First-principles data

MACE-MPA-0 (a learned potential that was trained on PBE), at its own relaxed structure and not DFT's run on D023 ZrAl3 [I4/mmm] finished: E_f = -0.48 eV per atom; vs experiment: formation enthalpy -206.4 kJ/mol (D023 tetragonal (tI16), 298 K, solution calorimetry in liquid Al)
PET-OMat-S (machine-learned potential) run on Fe2Ga2S5 [P63/mmc] (remark: doubtful: it includes the strain energy of another functional's geometry) finished: E_f = -0.45 eV per atom
r²SCAN run on MnCuAu2 [I4/mmm] finished: E_f = -0.19 eV per atom
r²SCAN+rVV10 run on Cs2(OH)Cl [P21/m] finished: E_f = -1.78 eV per atom
r²SCAN run on Y4ZrPd15 [P4/mmm] finished: E_f = -0.88 eV per atom
r²SCAN run on VOCl [Pmmn] finished: E_f = -2.22 eV per atom; vs experiment: formation enthalpy -609 kJ/mol (orthorhombic)
PET-OMAD-S (machine-learned potential) run on Ti7Sn4 [R-3m] finished: E_f = -0.40 eV per atom
r²SCAN run on HfCoAs [F-43m] finished: E_f = -0.82 eV per atom
r²SCAN+rVV10 run on MgO6H12I8 [P-1] finished: E_f = -0.91 eV per atom
HSE run on GaAl3As2PSb [Pm] finished: E_f = -0.48 eV per atom
r²SCAN run on YAgSe2 [C2/m] finished: E_f = -1.43 eV per atom
r²SCAN run on MgCo3Si7 [R-3c] finished: E_f = -0.24 eV per atom
r²SCAN run on AuAgCuZn [F-43m] finished: E_f = -0.09 eV per atom
HSE run on Y2Au4In3 [P-3m1] (remark: doubtful: it includes the strain energy of another functional's geometry) finished: E_f = -0.62 eV per atom
r²SCAN run on La4AgZn2Al [R-3m] finished: E_f = -0.32 eV per atom
r²SCAN run on MoSi2 [Pnma] finished: E_f = -0.46 eV per atom; vs experiment: MoSi2 (tetragonal, I4/mmm): formation enthalpy -131.8 kJ/mol (298 K)
r²SCAN run on Sc2Mn5 [P1] finished: E_f = -0.11 eV per atom
r²SCAN run on Ti4Ta4W3 [C2/m] finished: E_f = -0.01 eV per atom
LDA run on Pb4S3Te [C2/m] finished: E_f = -0.65 eV per atom
r²SCAN run on Sr2TlSi2 [Cmmm] finished: E_f = -0.47 eV per atom
r²SCAN+rVV10 run on Ta2NiS6 [P-31m] finished: E_f = -0.93 eV per atom
r²SCAN+U+rVV10 run on Fr3Co2Br8 [R-3m] finished: E_f = -1.22 eV per atom
SevenNet-l3i5 (machine-learned potential) run on Mg2Al [Cmcm] finished: E_f = 0.02 eV per atom
r²SCAN run on InGa2Ge3 [Cm] finished: E_f = 0.05 eV per atom